Simulation summary

At the r2SCAN level, the 155Gd Mössbauer spectrum of LaGdCu2O4 (P-3m1) shows a δ(Gd) relative to the SmPd3 source of 0.58 mm/s, a quadrupole coupling eQV_zz at the Gd site of 12.77 mm/s, an EFG tensor eigenvalue Vzz for Gd of 29.0 ×10²¹ V/m² and an asymmetry parameter of the electric field gradient at Gd of 0.00.
According to r2SCAN, the Bi2Ti4O11(010) surface (C2/m) (terminated by Bi2Ti4O11 over Bi2Ti4O11) has a perpendicular relaxation of the outermost titanium atoms away from the slab's central plane of -0.12 Å and a perpendicular relaxation of the outermost bismuth atoms away from the slab's central plane of -0.21 Å.
At the PET-MAD-S 1.6 (machine-learned potential) level, SrPbMgH6 (P3m1) shows a min. optical phonon freq. at Γ (imag. as negative) of -191.5 1/cm.
According to r²SCAN+rVV10, Tl2ZrTe3 (P21/m) has an average QTAIM charge of Tl of 0.47 e, an average QTAIM charge of Zr of 1.78 e and an average QTAIM charge of Te of -0.91 e.
According to r²SCAN+rVV10, AgCmSe2 (P-421m) has a me* of 0.33 m_e.
According to Boltzmann equation in r²SCAN, TiGe7O16 (P-4) has a κph anisotropy ratio (max/min, 300 K, r2SCAN-BTE) of 2.15, a κ_lat along the lowest-conductivity axis (T = 300 K, r²SCAN) of 3.40 W m⁻¹ K⁻¹, a r2SCAN Boltzmann-equation mean phonon linewidth relative to frequency at room temperature of 2.20 % and a r2SCAN BTE lattice thermal conductivity at room temperature, averaged over x, y and z of 5.98 W m⁻¹ K⁻¹.
According to GAM, MgZn8 (I4/mmm) has an atomic volume of 16.3 Å^3/atom.
At the LAK level, Mn2CoGa (F-43m) (+1.6% biaxial strain in the (111) plane) shows a net magnetization of 2.01 μB/atom. Experiment gives unstrained Mn2CoGa (F-43m) a saturation moment per atom of 0.525 μB (5 K, magnetometry).
At the HSE06 level, KSr2AcS4 (P2/m) shows a calculated electronic band gap of 2.69 eV.
At the r2SCAN level, Sc3Zr2TiN6 (C2/m) shows a Sc 3d PDOS at EF (states/eV/Sc atom) of 0.25, a Zr 4d PDOS at EF (states/eV/Zr atom) of 0.40, a Ti 3d PDOS at EF (states/eV/Ti atom) of 1.17 and a N 2p PDOS at EF (states/eV/N atom) of 0.091.
At the r²SCAN+rVV10 shifted to the HSE06 gap level, DyI2Cl (C2/m) (remark: 4f levels left out) shows a direct absorption edge (α = 1 μm⁻¹) of 4.16 eV, a calculated onset energy in excess of the band gap Eg of 0.37 eV, a direct absorption edge (α = 10 μm⁻¹) of 4.36 eV, an α at 589 nm (direct transitions only) of 0.00 per μm and a theoretical maximum power conversion efficiency of a 0.5 μm thick solar cell from direct absorption of 0.0 %.
At the r2SCAN level, Ga2TaSbO8 (Cmmm) shows a formation energy from the elements of -2.20 eV/atom.
According to r2SCAN, AgAuSn4 (P2/m) has a per-atom electron population of the occupied Ag(4d) states of 9.7, a centre of gravity of the occupied Ag 4d states with respect to the Fermi energy of -5.49 eV, a per-atom electron population of the occupied Au(5d) states of 9.6, a centre of gravity of the occupied Au 5d states with respect to the Fermi energy of -5.32 eV, a per-atom electron population of the occupied Sn(5s) states of 1.7 and a centre of gravity of the occupied Sn 5s states with respect to the Fermi energy of -6.98 eV.
According to r2SCAN, Zr2V3Bi (P63/mmc) has a formation energy from the elements of -0.14 eV/atom.
At the r²SCAN+U level, KPu2Cl6 (P-31m) shows an atomic volume of 33.9 Å^3/atom.
According to r2SCAN, TiNbPt2 (P4/mmm) has an elastic stiffness constant C11 of 424 GPa, an elastic stiffness constant C12 of 78.4 GPa, an elastic stiffness constant C13 of 167 GPa, an elastic stiffness constant C33 of 389 GPa, an elastic stiffness constant C44 of 130 GPa and an elastic stiffness constant C66 of 49.4 GPa.
At the r2SCAN level, MgCdS2 (P-4m2) shows a calculated electronic band gap of 2.63 eV.
According to HISS+SOC, WGeSi (Cmmm) has a calculated electronic band gap of 0.00 eV.
At the r2SCAN level, NdIrGe (Pnma) shows a ħω_ph at 50% of cumulative ρ(77 K) of 9.3 meV.
At the r²SCAN+rVV10 with HSE06 band edges level, cubic AcH2(111)/ε-GaSe(0001) (remark: this method failed a lab check: a barrier's change between two metals on one substrate) shows an n-type Schottky barrier of 0.236 eV and a p-type Schottky barrier of 1.54 eV.
According to r²SCAN+rVV10, Y2Bi (I4/mmm) has a shear modulus G of 33.1 GPa, a Young's modulus of 83.0 GPa, a transverse contraction ratio of 0.25, a D_calc of 7.30 g/cm^3, a bulk modulus under hydrostatic loading of 55.2 GPa and a universal anisotropy of 0.40.
According to r²SCAN+U, UTa3O10 (Fddd) has an average Bader volume per U atom of 16.4 Å³, an average Bader volume per Ta atom of 9.0 Å³ and an average Bader volume per O atom of 14.6 Å³.
At the PET-OMAD-S (machine-learned potential) level, Sr6SSe3Te2 (C2/m) shows an atomic volume of 31.3 Å^3/atom.
According to r2SCAN, La2MgZn6 (P-3m1) has an ε′(633 nm) of -11 and an ε″(633 nm) of 19.